| Compound | Space group | Case | Functional | Volume per atom [Å^3/atom] | lab value |
|---|---|---|---|---|---|
| titanium tantalum sulfide Ti₂TaS₆ | P3̄1m | - | r²SCAN+rVV10 | 19.3 | - |
| ScRu2Si | Fm-3m | - | DFT-r2SCAN | 14.1 | - |
| InB₂AlN₄ | I4̄ | - | DFT-HSE06 | 8.7 | - |
| Ni9Ge2Sb | P4/mmm | - | DFT-r2SCAN | 11.5 | - |
| La2NiZnGe4 | Amm2 | - | DFT-r2SCAN | 20.3 | - |
| titanium iridium silicide TiIrSi | P6̄2m | - | DFT-PBEsol | 14.3 | - |
| C28H16N2 | C2/c | at 6 GPa | r²SCAN+D3(BJ) | 8.0 | C28H16N2 (C2/c) at ambient pressure: volume = 10.38 Å³/atom (190 K, diffraction) |
| Pb₄Po₃I₂ | C2/m | - | r²SCAN+rVV10 | 39.0 | - |
| Cs-Li-Bi compound Cs₂LiBi | P6₃/mmc | - | HSE06+D3 | 40.3 | - |
| lithium manganese nitride Li₁₄MnN₅ | Cmmm | - | DFT-r2SCAN | 11.0 | - |
| InVSbF₆ | P3 | biaxial ε∥ = +2%, (0001) plane | rVV10 | 16.5 | - |
| Pt3Pd4Ge4 | P3m1 | - | DFT-PBEsol | 16.2 | - |
| Nb-Pd-Al compound NbPd₂Al | P6₃/mmc | - | DFT-PBEsol | 15.8 | - |
| potassium iron molybdenum oxide KFeMo₂O₈ | P3̄m1 | - | r²SCAN+U | 16.5 | - |
| vanadium sulfide V₅S₄ | I4/m | biaxial ε∥ = -1.2%, (100) plane | DFT-r2SCAN | 13.9 | unstrained V5S4 (I4/m): volume = 14.47 Å³/atom (diffraction) |
| B1 CaO | - | - | r²SCAN+U+rVV10 | 13.7 | volume = 13.91 Å³/atom (diffraction) |